Calculated properties

We ran r2SCAN+U and HSE06 on Mn3Ta2O8 (manganese tantalum oxide) (I41/a) and found that its highest LO frequency of the IR-active modes is 828 cm-1.
We ran r2SCAN+rVV10 on PtK2As2Se6 (P-3) and found that its number of electrons in occupied 4p states per As atom is 2.9, its number of electrons in occupied 4p states per Se atom is 4.5 and its VBM-referenced center of mass of the occupied Se 4p partial DOS is -2.72 eV.
When K3In3RuO8 (potassium indium ruthenium oxide) (R-3m) is calculated with r2SCAN meta-GGA, the electron effective mass in the ab plane is 5.9 mₑ.
When LiInC2N4 (Pbcn) is calculated with r2SCAN meta-GGA, the energy above the convex hull is 0.0 meV atom⁻¹, the cohesive energy of the solid is 5.09 eV per atom and the ρ_calc is 3.54 g/cc.
We ran r2SCAN meta-GGA on FeCe2O2S2 (C2/m) and found that its number of electrons in occupied 5d states per Ce atom is 1.3, its VBM-referenced center of mass of the occupied Ce 5d partial DOS is -4.73 eV, its number of electrons in occupied 4f states per Ce atom is 1.2, its VBM-referenced center of mass of the occupied Ce 4f partial DOS is -0.48 eV, its number of electrons in occupied 3d states per Fe atom is 6.3 and its VBM-referenced center of mass of the occupied Fe 3d partial DOS is -3.51 eV.
When intermetallic NiCu3Au2 (Cmmm) is calculated with r2SCAN meta-GGA, the absorption cross section per unit volume of a small sphere in water from 400 to 700 nm is 21 μm²/μm³ and the absorption cross section per unit volume of a small sphere in water from 700 to 1350 nm is 3.6 μm²/μm³.
We ran r2SCAN meta-GGA on MnNiAl2 (P4/mmm) and found that its average atomic basin volume of manganese from Bader analysis is 16.3 Å³, its average atomic basin volume of nickel from Bader analysis is 18.0 Å³ and its average atomic basin volume of aluminum from Bader analysis is 8.2 Å³.
We ran GGA-PBE on filled skutterudite Ru4LaSb12 and found that its modulus of elasticity in shear (isotropic) is 49.5 GPa, its isotropic modulus of elasticity E is 126 GPa, its Poisson's ratio (polycrystalline average) is 0.278, its C11 is 188 GPa, its C12 is 47.9 GPa and its C13 is 47.9 GPa. In the lab, it shows a C11 of 167.6 GPa (single crystal, 77 K, ultrasound).
We ran r2SCAN meta-GGA on AgZnMn4Se8 (F-43m) and found that its ρ_calc is 5.54 g/cc, its decomposition energy (negative if stable) is 17 meV atom⁻¹, its cohesive energy of the solid is 3.36 eV per atom and its density of states at the Fermi level is 0.31 per eV per atom.
We ran r2SCAN meta-GGA on intermetallic RhPd2Sn4 (R-3m) and found that its g(E_F) is 0.34 per eV per atom.
We ran PET-OMat-S+D3(BJ) (machine-learned potential) on ordered Mg0.5Hg0.5S (R-3m) (remark: without LO-TO splitting) and found that its highest-frequency Γ mode without LO–TO splitting is 373 cm-1.
We ran r2SCAN meta-GGA on Ag5Au2Al (Pbam) and found that its ρ_calc is 11.72 g/cc, its decomposition energy (negative if stable) is 32 meV atom⁻¹, its cohesive energy of the solid is 3.20 eV per atom and its density of states at the Fermi level is 0.25 per eV per atom.
When intermetallic CaMgPdSn (F-43m) is calculated with r2SCAN+rVV10, the shear modulus G is 24 GPa and the elastic modulus (E) is 64 GPa.
We ran HSE06 hybrid DFT on a random alloy of Ba0.631Ca0.369O (Fm-3m) and found that its calculated energy gap including spin-orbit interaction is 3.77 eV.
We ran r2SCAN+rVV10 on C14H8Cl2N2O4 (P-1) and found that its V/N is 11 Å^3/atom.
We ran r2SCAN meta-GGA on intermetallic CoAgSn4 (C2/c) and found that its saturation magnetization is 0.065 T and its spin polarization at E_F is -15 %.
We ran r2SCAN+rVV10 on K8Sb2Se (Immm) and found that its V_zz(Sb) is -6.11 ×10²¹ V/m², its η of the EFG at Sb is 0.16, its absolute value of the nuclear quadrupole coupling constant of antimony is 80.3 MHz, its Sb NQR frequency ν_NQR (highest line) is 24.0 MHz, its V_zz(Se) is 7.08 ×10²¹ V/m² and its η of the EFG at Se is 0.20.
When Sr2Cu2SiGe3 (Amm2) is calculated with r2SCAN meta-GGA, the lattice parameter a is 4.103 angstrom, the cell length b is 4.465 angstrom, the c lattice constant is 17.77 angstrom, the ρ_calc is 5.595 g/cc and the avg. NN distance r_NN is 2.634 angstrom.
When LiRuBr4 (I-4) is calculated with GGA-PBEsol, the V/N is 31 Å^3/atom.
We ran HSE06 hybrid DFT on Fe2SnGe (P4/mmm) and found that its ΔH_f is 0.9 eV per atom.
When ordered In0.875Ga0.125As0.625Sb0.375 (R3m) is calculated with HSE12, the calculated E_LUMO − E_HOMO is 0.059 eV.
When spinel zinc indate is calculated with r2SCAN meta-GGA, the frequency of the strongest IR mode is 362 cm-1, the I_IR of the strongest band is 3401 km/mol, the total integrated IR intensity is 4153 km/mol and the highest LO frequency of the IR-active modes is 578 cm-1.
We ran r2SCAN+rVV10 with HSE06 band edges on Bi2Te3 on ZrNCl and found that its conduction band step from ZrNCl to Bi2Te3 is -0.463 eV.
We ran r2SCAN meta-GGA on Y3Pd2Zn (P-3m1) and found that its elastic stiffness constant C11 is 127 GPa, its elastic stiffness constant C12 is 65.4 GPa, its elastic stiffness constant C13 is 63.2 GPa, its elastic stiffness constant C33 is 128 GPa, its elastic stiffness constant C44 is 31.9 GPa and its elastic stiffness constant C14 is 0.2 GPa.